Simulation summary

crystal  space group  case  method  remark  result  measured
monoclinic Tl$_{3}$MnHf$_{2}$Se$_{6}$  C2/m, no. 12  -  r²SCAN+rVV10  -  E$_{f}$ -1.03 eV/atom  -
rhombohedral tungsten disulfide  -  +4.5% shear, axes [11$\bar{2}$0] and [0001]  vdW-DF-cx  -  calculated band-gap energy 0.93 eV  unstrained WS2 (3R, R3m): optical gap 2.07 eV
Cd2Mn3O8  C2/m  -  r²SCAN+U  -  single-axis rms displacement u$_{rms}$ (Cd, 0 K) 0.036 Å; single-axis rms displacement u$_{rms}$ (Mn, 0 K) 0.035 Å; single-axis rms displacement u$_{rms}$ (O, 0 K) 0.052 Å  -
orthorhombic ZrPdAs  Pmmn, no. 59  -  r²SCAN  -  average volume per atom 17.2 Å³ per atom  volume 16.72 Å³/atom (diffraction)
hexagonal Cs$_{2}$Sc$_{18}$S$_{21}$  P$\bar{6}$2m, no. 189  -  r²SCAN+rVV10  -  calculated band-gap energy 0.00 eV  -
orthorhombic Li$_{2}$MnP$_{4}$O$_{12}$  Pnma, no. 62  -  r²SCAN+U and HSE06  -  frequency of the strongest IR mode 924 1/cm; maximum IR mode intensity 2273 km/mol; infrared intensity sum 13267 km/mol; highest polar LO phonon frequency 1344 1/cm  -
trigonal HfPd$_{3}$Zn$_{2}$  P$\bar{3}$m1, no. 164  -  r²SCAN  -  ρλ figure of merit along the worst transport axis 18.2 ×10⁻¹⁶ Ω m²  -
monoclinic Au$_{2}$HfTe$_{3}$  C2/m, no. 12  -  r²SCAN+rVV10  -  hole effective mass along the b axis 0.21 m_0; hole effective mass at 25° from [101] 0.75 m_0; hole effective mass at 25° from [10$\bar{1}$] 3.3 m_0  -
Mg8Te7S  P-43m  -  r²SCAN+rVV10  -  density 3.65 g cm⁻³; energy relative to competing phases 25 meV/atom; cohesive energy per atom 3.28 eV/atom  -
triclinic Y$_{2}$Te$_{5}$O$_{13}$  P$\bar{1}$, no. 2  -  r²SCAN+rVV10  -  F$_{vib}$ including zero-point energy at 50 K 61 meV/atom; F$_{vib}$ including zero-point energy at 100 K 59 meV/atom; F$_{vib}$ including zero-point energy at 200 K 47 meV/atom; F$_{vib}$ including zero-point energy at 298 K 28 meV/atom; F$_{vib}$ including zero-point energy at 600 K -70 meV/atom; F$_{vib}$ including zero-point energy at 1000 K -255 meV/atom  -
antimony replacing silicon at the interface between CoSi$_{2}$(001) and Si(001), with half a layer of cobalt  -  impurity sheet density 1.69×10¹⁴ cm⁻²  HSE  an idealized interface; the same calculation in r2SCAN failed its lab check  Schottky barrier height change for electrons relative to the clean interface -0.01 eV  -
chalcopyrite CuBSe$_{2}$  -  (001) in-plane biaxial strain of +1.5%, no out-of-plane cell relaxation  TASK  -  calculated band-gap energy 2.14 eV  -
rhombohedral ScI$_{3}$ (scandium iodide)  R$\bar{3}$, no. 148  -  r²SCAN+rVV10  -  maximum phonon wavenumber 274 1/cm; ω$_{LO}$,max at Γ 274 1/cm; first moment of the normalized phonon density of states 108 1/cm; Debye temperature Θ$_{D}$ based on the mean phonon frequency ⟨ω⟩ 208 K; largest phonon band gap 38 1/cm; zero-point vibrational energy 20.2 meV/atom  -
Y4GeO8  C2/m  -  HSE  -  calculated smallest direct gap 4.717 eV  -
triclinic Li$_{6}$Zn$_{2}$Ta$_{5}$Sb$_{5}$O$_{30}$  P1, no. 1  -  r²SCAN  -  shear modulus 106 GPa; modulus of elasticity in tension 258 GPa  -
double perovskite tricalcium tungstate  -  +2.4% [100] uniaxial strain  HSE06+BSE  -  binding energy E$_{b}$ of the lowest-energy direct exciton 1.284 eV; energy of the lowest optically active exciton 4.026 eV; threshold energy for strong absorption (10 per micrometer) 3.938 eV; spectral reflectance at 589 nm 13.38 %; refractive index n (λ = 589 nm) 2.154  -
tetragonal SrYb$_{2}$SbBr$_{3}$  P4/mmm, no. 123  -  r²SCAN+rVV10  -  electron density-of-states effective mass 0.52 m_0; N$_{C}$ (300 K) 9.4e+18 per cm³; energy separation to the next conduction band 0.00 eV; effective mass of a hole (m*$_{h}$) 5.1 m_0; m$_{dh}$* 5.4 m_0; effective DOS N$_{v}$ (T = 300 K) 3.1e+20 per cm³  -
orthorhombic Sr$_{2}$NpS$_{4}$  Pbam, no. 55  -  r²SCAN+rVV10  -  principal component of the electric field gradient at the strontium site 3.72 ×10²¹ V/m²; EFG asymmetry parameter η at the Sr site 0.87; magnitude of the Sr quadrupole coupling constant 27.4 MHz; highest pure quadrupole resonance frequency of strontium 4.28 MHz  -
cubic CoRh$_{5}$S$_{8}$  F$\bar{4}$3m, no. 216  -  r²SCAN  -  compression modulus 110 GPa  -
MgZr(BO3)2  R-3  -  r²SCAN  -  magnitude of the Zr quadrupole coupling constant 24.8 MHz; highest pure quadrupole resonance frequency of zirconium 7.44 MHz; principal component of the electric field gradient at the boron site 2.78 ×10²¹ V/m²; EFG asymmetry parameter η at the B site 0.00; magnitude of the B quadrupole coupling constant 2.72 MHz; highest pure quadrupole resonance frequency of boron 1.36 MHz  -
tetragonal AgCu$_{2}$TaS$_{4}$  P$\bar{4}$2m, no. 111  -  HSE  -  calculated E$_{g}$^dir 3.36 eV; bandgap calculated with spin–orbit coupling (SOC) 2.75 eV; calculated direct gap E$_{g}$,dir with spin-orbit coupling included 3.32 eV  -
orthorhombic Nd$_{3}$Zn$_{11}$  Immm, no. 71  -  r²SCAN  -  optical absorption per unit volume of a small spherical particle in water between 400 and 700 nm 14 μm²/μm³; optical absorption per unit volume of a small spherical particle in water between 700 and 1350 nm 4.5 μm²/μm³  -
cubic Mn$_{2}$VGe  Fm$\bar{3}$m, no. 225  j: 0.9, double counting: fixed, bands: r2scan, kelvin: 600  r²SCAN+DMFT at 600 K with J = 0.9 eV and a fixed double counting  -  relative DMFT spectral weight of the magnetic ions at the poorer gap edge (taken as 0 for no gap or a gap set by a wide band) 0.00 %  -
monoclinic MnFe  C2/m, no. 12  -  r²SCAN  -  average volume per atom 13.1 Å³ per atom  -